crystal & symmetry & method & result & expt. \\
\hline
B1 lanthanum monophosphide (LaP) & - & PET-OMAD-S (machine-learned potential) & mean coefficient of linear thermal expansion at T = 300 K 17.10 ppm/K; Gruneisen gamma at 300 K 2.348; molar heat capacity at constant pressure and 300 K 49.64 J/(mol K); S_298.15 75.96 J/(mol K) & heat capacity = 44.36 J/(mol K) (single crystal, 300 K, relaxation calorimetry) \\
CaMg & Cmmm & PET-OMAD-S (machine-learned potential) & mean coefficient of linear thermal expansion at T = 300 K 23.50 ppm/K; Gruneisen gamma at 300 K 1.354; molar heat capacity at constant pressure and 300 K 49.30 J/(mol K); S_298.15 73.60 J/(mol K) & - \\
HgTl & Pm-3m & DFT-PBEsol & mean coefficient of linear thermal expansion at T = 300 K 36.58 ppm/K; molar heat capacity at constant pressure and 300 K 54.58 J/(mol K); S_298.15 135.02 J/(mol K) & - \\
InTe & Fm-3m & PET-OMAD-S (machine-learned potential) & mean coefficient of linear thermal expansion at T = 300 K 24.24 ppm/K; Gruneisen gamma at 300 K 2.341; molar heat capacity at constant pressure and 300 K 51.74 J/(mol K); S_298.15 100.84 J/(mol K) & InTe (I4/mcm): heat capacity = 50.68 J/(mol K) (298.15 K, adiabatic calorimetry), standard entropy = 105.7 J/(mol K) (298 K) \\
chalcopyrite CuBSe$_{2}$ & - & DFT-r2SCAN & mean coefficient of linear thermal expansion at T = 300 K 8.957 ppm/K; Gruneisen gamma at 300 K 1.255; molar heat capacity at constant pressure and 300 K 85.92 J/(mol K); S_298.15 108.36 J/(mol K) & - \\
Nb$_{6}$RhAu & Pm$\bar{3}$ & DFT-r2SCAN & mean coefficient of linear thermal expansion at T = 300 K 6.609 ppm/K; Gruneisen gamma at 300 K 1.737; molar heat capacity at constant pressure and 300 K 197.60 J/(mol K); S_298.15 283.04 J/(mol K) & - \\
Ru$_{4}$AlSn$_{3}$ & Im$\bar{3}$m & DFT-r2SCAN & mean coefficient of linear thermal expansion at T = 300 K 9.220 ppm/K; Gruneisen gamma at 300 K 2.264; molar heat capacity at constant pressure and 300 K 192.32 J/(mol K); S_298.15 252.56 J/(mol K) & - \\
Ga2AsSb & Pmm2 & DFT-r2SCAN & mean coefficient of linear thermal expansion at T = 300 K 6.333 ppm/K; Gruneisen gamma at 300 K 0.767; molar heat capacity at constant pressure and 300 K 94.44 J/(mol K); S_298.15 141.72 J/(mol K) & - \\